DFT results

Ti3S4 in Cmmm by DFT (r2SCAN) -> E_above_hull 75 meV/atom, cohesive energy 5.28 eV atom⁻¹, N(EF) 0.58 per eV per atom, bare linear specific-heat coefficient γb 9.66 mJ/(mol K²), ρ 3.77 g/cc [measured: Ti3S4 (phase not stated): density 3.75 g/cm³]
Pd2Al intermetallic by DFT (r2SCAN) -> reaction volume change ΔV/V0 (elements → compound) -5.98 %, enthalpy of formation from the elements -242.7 kJ/mol, ΔE vs. competing phases -15.6 kJ/mol
HfTiN2 in P4/mmm by DFT (r2SCAN) -> constant-pressure heat capacity at 300 K 80.0 J/(mol K), specific heat capacity at 300 K 0.314 J/(g K), electronic specific heat Cel 1.2 J/(mol K)
Hf3Pt2AuZn3 in P-62m, #189 by DFT (r2SCAN) -> E_above_hull 0.0 meV/atom, cohesive energy 5.02 eV atom⁻¹, N(EF) 0.59 per eV per atom, bare linear specific-heat coefficient γb 12.42 mJ/(mol K²), ρ 14.11 g/cc, formation energy per atom including spin-orbit coupling -0.783 eV atom⁻¹
GdCuPb in P63mc, #186 by DFT (r2SCAN) -> E_above_hull 19 meV/atom, cohesive energy 4.05 eV atom⁻¹, N(EF) 0.11 per eV per atom, bare linear specific-heat coefficient γb 0.81 mJ/(mol K²), ρ 10.38 g/cc, formation energy per atom including spin-orbit coupling -0.489 eV atom⁻¹
Au2SnTe3 in P-3m1 by r²SCAN+rVV10 -> E_above_hull 53 meV/atom, cohesive energy 3.20 eV atom⁻¹, N(EF) 0.39 per eV per atom, bare linear specific-heat coefficient γb 5.52 mJ/(mol K²), ρ 9.61 g/cc, formation energy per atom including spin-orbit coupling -0.089 eV atom⁻¹
Mg2AuAl in P63/mmc, #194 by DFT (r2SCAN) -> E_above_hull 8 meV/atom, cohesive energy 3.02 eV atom⁻¹, N(EF) 0.24 per eV per atom, bare linear specific-heat coefficient γb 2.24 mJ/(mol K²), ρ 6.10 g/cc, formation energy per atom including spin-orbit coupling -0.435 eV atom⁻¹
InAlSn in F-43m, #216 by DFT (r2SCAN) -> E_above_hull 125 meV/atom, cohesive energy 2.96 eV atom⁻¹, N(EF) 0.21 per eV per atom, bare linear specific-heat coefficient γb 1.47 mJ/(mol K²), ρ 5.56 g/cc, formation energy per atom including spin-orbit coupling 0.125 eV atom⁻¹
TaNi3 in P21/m by DFT (r2SCAN) -> E_above_hull 0.0 meV/atom, cohesive energy 5.82 eV atom⁻¹, N(EF) 0.43 per eV per atom, bare linear specific-heat coefficient γb 4.04 mJ/(mol K²), ρ 12.36 g/cc, formation energy per atom including spin-orbit coupling -0.345 eV atom⁻¹
Cu2OSe in Cc, #9 by PBEsol+DMFT -> Sommerfeld parameter γ 3.028 mJ/(mol K²)
Mg2Cu3Ga4 in Fmmm, #69 by DFT (r2SCAN) -> E_above_hull 41 meV/atom, cohesive energy 3.09 eV atom⁻¹, N(EF) 0.35 per eV per atom, bare linear specific-heat coefficient γb 7.38 mJ/(mol K²), ρ 6.22 g/cc
NiGaS2 in I212121, #24 by DFT (r2SCAN) -> Cv (T = 50 K) 22.8 J/(mol K), Cv (T = 100 K) 49.2 J/(mol K), Cv (T = 200 K) 78.8 J/(mol K), Cv (T = 298 K) 89.2 J/(mol K), Cv (T = 600 K) 96.8 J/(mol K), Cv (T = 1000 K) 98.8 J/(mol K)
MoPt4 in I4/m, #87, under biaxial strain of +2.4% in the (001) plane by PBEsol+DMFT -> Sommerfeld parameter γ 10.030 mJ/(mol K²)
Sc6P5S in C2/m by DFT (r2SCAN) -> E_above_hull 0.0 meV/atom, cohesive energy 5.48 eV atom⁻¹, N(EF) 0.17 per eV per atom, bare linear specific-heat coefficient γb 4.8 mJ/(mol K²), ρ 3.39 g/cc
C54 TiSi2, under biaxial strain of -0.8% in the (100) plane by PBEsol+DMFT -> Sommerfeld parameter γ 2.862 mJ/(mol K²) [measured: TiSi2 (Fddd): Sommerfeld coefficient 3.36 mJ/(mol K²) (from 1.6 to 22 K, from the heat capacity, on a single crystal)]
Sr2PtGa3Al4 in P-4m2, #115 by DFT (r2SCAN) -> E_above_hull 95 meV/atom, cohesive energy 3.78 eV atom⁻¹, N(EF) 0.30 per eV per atom, bare linear specific-heat coefficient γb 7.1 mJ/(mol K²), ρ 5.53 g/cc, formation energy per atom including spin-orbit coupling -0.554 eV atom⁻¹
Sc2GeN in P63/mmc by r²SCAN, harmonic, at constant volume -> CV(298 K) from r2SCAN harmonic phonons 84.0 J/(mol K)
PrNi9Si2 in I41/amd by DFT (r2SCAN) -> E_above_hull 0.0 meV/atom, N(EF) 0.58 per eV per atom, bare linear specific-heat coefficient γb 16.4 mJ/(mol K²), ρ 8.22 g/cc
SrCu4O3 in Cm, #8 by PET-MAD, harmonic, on a structure that the potential relaxed and DFT didn't -> upper edge divided by lower edge of the lowest-frequency gap in the phonon spectrum computed with a machine-learning force field (1 without a gap) 1.18, zero-point vibrational energy (ZPVE) from a machine-learning interatomic potential 46.8 meV/atom, MLIP vibrational entropy S_vib at 298 K 239.2 J/(mol K)
Pt5Ni in Pm, #6 by PBEsol+DMFT -> Sommerfeld parameter γ 36.450 mJ/(mol K²)
KNa8V3O3S9 in Cmc21, #36 by r²SCAN, harmonic -> ω_upper/ω_lower of the lowest phonon gap (r2SCAN, 1 if none) 1.26, r2SCAN zero-point vibrational energy 42.8 meV/atom, r2SCAN vibrational entropy at 298 K 737 J/(mol K)
Ba3Mg7Zn4 in C2/m, #12 by DFT (r2SCAN) -> E_above_hull 44 meV/atom, cohesive energy 1.82 eV atom⁻¹, N(EF) 0.52 per eV per atom, bare linear specific-heat coefficient γb 17.2 mJ/(mol K²), ρ 3.71 g/cc
Sc3Rh2Ge4 in C2/m by DFT (r2SCAN) -> E_above_hull 41 meV/atom, cohesive energy 5.14 eV atom⁻¹, N(EF) 0.56 per eV per atom, bare linear specific-heat coefficient γb 11.97 mJ/(mol K²), ρ 6.65 g/cc
Ti8ZnPt3 in C2/m, #12 by PBEsol+DMFT -> Sommerfeld parameter γ 23.27 mJ/(mol K²)
CsTbCdTe3 in Cmcm, #63 by r²SCAN+rVV10 -> S_vib at 50 K 64.8 J/(mol K), S_vib at 100 K 142.2 J/(mol K), S_vib at 200 K 237.6 J/(mol K), S_vib at 298 K 295.8 J/(mol K), S_vib at 600 K 399.6 J/(mol K), S_vib at 1000 K 475.8 J/(mol K)
rutile-type CrO2 by r²SCAN+U -> E_above_hull 0.0 meV/atom, N(EF) 0.14 per eV per atom, bare linear specific-heat coefficient γb 0.96 mJ/(mol K²), ρ 4.90 g/cc [measured: Sommerfeld coefficient 2.499 mJ/(mol K²) (fit including T^3/2 magnon term, specific heat), density 4.89 g/cm³ (tetragonal, 298 K)]
Ti3FeCoIr in I4/mmm, #139 by PBEsol+DMFT -> Sommerfeld parameter γ 34.836 mJ/(mol K²)
Fe0.74Al0.13B0.13 glass by DFT (r2SCAN) (remark: a learned potential made the glass) -> vibrational entropy S_vib at 300 K 3.05 k_B per atom, vibrational zero-point energy 46.6 meV/atom
U5Ge4 in P63/mcm, #193 by DFT (r2SCAN) -> E_above_hull 0.0 meV/atom, cohesive energy 5.14 eV atom⁻¹, N(EF) 0.85 per eV per atom, bare linear specific-heat coefficient γb 18.00 mJ/(mol K²), ρ 11.81 g/cc, formation energy per atom including spin-orbit coupling -0.386 eV atom⁻¹
Hf2BeGeTe in P-6m2, #187, element: Ge by r²SCAN+rVV10, harmonic -> ω_upper/ω_lower of the lowest phonon gap (r2SCAN, 1 if none) 1.05, r2SCAN zero-point vibrational energy 41.9 meV/atom, r2SCAN vibrational entropy at 298 K 151.0 J/(mol K), centroid of the Ge-projected phonon DOS calculated with r2SCAN 218 1/cm, ⟨F⟩_Ge (r²SCAN) 241 N/m, square root of the one-axis MSD of germanium atoms at 0 K calculated with the r²SCAN functional 0.0352 angstrom
Ti3ZnC in Cmcm, #63 by DFT (r2SCAN) -> E_above_hull 0.0 meV/atom, cohesive energy 5.20 eV atom⁻¹, N(EF) 0.59 per eV per atom, bare linear specific-heat coefficient γb 6.90 mJ/(mol K²), ρ 5.23 g/cc
HfPtNiZn in F-43m, #216, under biaxial strain of +1% in the (111) plane by PBEsol+DMFT -> Sommerfeld parameter γ 6.256 mJ/(mol K²)